Computed values

Calculations on Pd$_{7}$Hf$_{2}$Ta$_{2}$Se$_{12}$ (C2/m) (NSP calculation) with r²SCAN+rVV10 yield a calculated band gap of 0.0 eV.
Calculations on Be8BC3 (Pm-3m) with r2SCAN meta-GGA yield a heat of formation of -0.2 eV/atom.
With DFT (PBEsol), we obtain for MgCdS$_{2}$ (P3m1) (ε_[1-100] = -1%, uniaxial) a calculated min. direct gap of 1.843 eV.
Calculations on NbCoAs (Pnma) with r2SCAN meta-GGA yield a Drude plasma energy ħΩ_p of 2.28 eV, a Fermi-surface rms average of v$_{F}$ of 2.69 ×10⁵ m/s, an electrical resistivity times electron MFP of 27.4 ×10⁻¹⁶ Ω m², a minimum unscreened plasma frequency of 2.21 eV, a maximum plasma energy ħω_p of 2.36 eV and a figure of merit ρλ along the optimal transport axis of 23.2 ×10⁻¹⁶ Ω m².
With r2SCAN meta-GGA, we obtain for GaSe$_{2}$ (P-1) an electronic dielectric permittivity ε$_{el}$ (r2SCAN meta-GGA) of 6.82.
With r2SCAN meta-GGA, we obtain for La$_{2}$TeO$_{6}$ (P321) a mean La Bader volume of 19.3 Å3, a mean Te Bader volume of 8.6 Å3 and a mean O Bader volume of 15.4 Å3.
With r²SCAN+rVV10 with HSE06 band edges, we obtain for a tellurium monovacancy ($\mathrm{V_{Te}}$) in Mg$_{3}$CdTe$_{4}$ (P-4m2) (2g site at (0, 0.5, 0.63)) a N$_{unpaired}$ (q = +2) of 0.00, a N$_{unpaired}$ (q = 0) of 0.00, a N$_{unpaired}$ (q = -1) of 1 and a N$_{unpaired}$ (q = -2) of 0.00.
Calculations on Ba(BrO3)2 (C2/c) with r2SCAN meta-GGA yield an electric field gradient V$_{zz}$ at Ba of 6.57 ×10²¹ V/m², a η$_{Q}$(Ba) of 0.72, a size of the Ba NMR quadrupolar coupling C$_{Q}$ of 37.5 MHz, a maximum barium nuclear quadrupole resonance (NQR) frequency of 20.3 MHz, an electric field gradient V$_{zz}$ at Br of -46.0 ×10²¹ V/m² and a η$_{Q}$(Br) of 0.02.
Calculations on Fe$_{2}$Co$_{5}$ (C2/m) with r2SCAN meta-GGA yield a C44 of 152 GPa, a C55 of 124 GPa, a C66 of 157 GPa, a C15 of 39.7 GPa, a C25 of -2.5 GPa and a C35 of -40.8 GPa.
With r²SCAN with HSE06 band edges, we obtain for tin-site antimony ($\mathrm{Sb_{Sn}}$) in kesterite Ag$_{2}$ZnSnS$_{4}$ a N$_{unpaired}$ (q = +1) of 0.00, a N$_{unpaired}$ (q = 0) of 1 and a N$_{unpaired}$ (q = -1) of 0.00.
With r2SCAN meta-GGA, we obtain for Mg$_{3}$TaRh$_{4}$ (Pmmm) a C44 of 67.2 GPa, a C55 of 88.6 GPa and a C66 of 81.8 GPa.
With r²SCAN+rVV10, we obtain for WMnSr<sub>2</sub>O<sub>6</sub> (P2<sub>1</sub>/c) (remark: not the ground state) a net spin moment of 0.5 μB per atom.
With HSE06 hybrid DFT, we obtain for SiO$_{2}$ (Cc) a lattice constant a of 5.100 angstrom, a unit cell dimension b of 8.778 angstrom, a length of lattice vector c of 8.396 angstrom, a D$_{calc}$ of 2.124 g/cm^3, an avg. NN distance r$_{NN}$ of 1.605 angstrom and a lattice angle β of the conventional cell of 91.18 degrees. When it is measured, a = 18.54, b = 4.99, c = 23.83 Å (X-ray diffraction, on the paper's own axes) and the density is 2.27 g/cm³ (tridymite (monoclinic)).
With r2SCAN meta-GGA, we obtain for CaPd$_{3}$As (Imma) an interband imaginary permittivity ε″ at 3 eV of 10 and an interband imaginary permittivity ε″ at 5 eV of 5.0.
With r2SCAN meta-GGA, we obtain for PdIn$_{2}$Ga$_{3}$ (P6$_{3}$/mmc) a density of states at the Fermi level of 0.32 per eV per atom.
Calculations on CuZn2Al (Pmmn) with r2SCAN meta-GGA yield a Fermi-level DOS projected onto Cu 3d orbitals (per eV per Cu atom) of 0.057, a Fermi-level DOS projected onto Zn 3d orbitals (per eV per Zn atom) of 0.008 and a Fermi-level DOS projected onto Al 3p orbitals (per eV per Al atom) of 0.25.